Simulation summary

We ran r2SCAN+rVV10 on LaIn5I8 (#82) and found that its cell volume per atom is 38.2 Å³/atom.
We ran optB86b-vdW on Ag4RhNi (#97) and found that its cell volume per atom is 16.3 Å³/atom.
We ran r2SCAN+rVV10 on Ge8Te7Se (R3m) and found that its cell volume per atom is 26.8 Å³/atom.
When C14H14S2 (#14) is calculated with r2SCAN+rVV10, the cell volume per atom is 9.7 Å³/atom.
When Fe2TiO5 (C2/c) is measured, the volume is 10.43 Å³/atom (diffraction). When Fe2TiO5 (#12) is calculated with r2SCAN+U, the cell volume per atom is 12.6 Å³/atom.
We ran DFT-r2SCAN on Cu9Zn2Ge (#123) and found that its cell volume per atom is 12.1 Å³/atom.
We ran DFT-PBEsol on ErMnCo4 (#216) and found that its cell volume per atom is 13.1 Å³/atom.
When NiRuZnSn (#216) is calculated with DFT-r2SCAN, the cell volume per atom is 14.2 Å³/atom.
When ordered In0.5Al0.5N (#115) (at 1.5 GPa) is calculated with DFT-PBEsol, the cell volume per atom is 12.6 Å³/atom.
We ran DFT-PBEsol on MnInSi (Pmmm) and found that its cell volume per atom is 16.6 Å³/atom.
When Ba9Bi2Te6 (#63) is calculated with r2SCAN+rVV10, the cell volume per atom is 45.3 Å³/atom.
When CeAu2Si2 (I4/mmm) is measured, the volume is 19.16 Å³/atom (diffraction). When CeAu2Si2 (I4/mmm) is calculated with DFT-r2SCAN, the cell volume per atom is 19.1 Å³/atom.
In the lab, LaInO3 (Pnma) shows a volume of 13.97 Å³/atom (295 K, diffraction). We ran r2SCANh on LaInO3 (#194) and found that its cell volume per atom is 15.6 Å³/atom.
We ran DFT-r2SCAN on AgNi4F12 (#48) and found that its cell volume per atom is 12.3 Å³/atom.
We ran DFT-r2SCAN on Cu6PdO8 (#71) and found that its cell volume per atom is 11.3 Å³/atom.
We ran DFT-r2SCAN on SrBi2IrO6 (#14) and found that its cell volume per atom is 14.8 Å³/atom.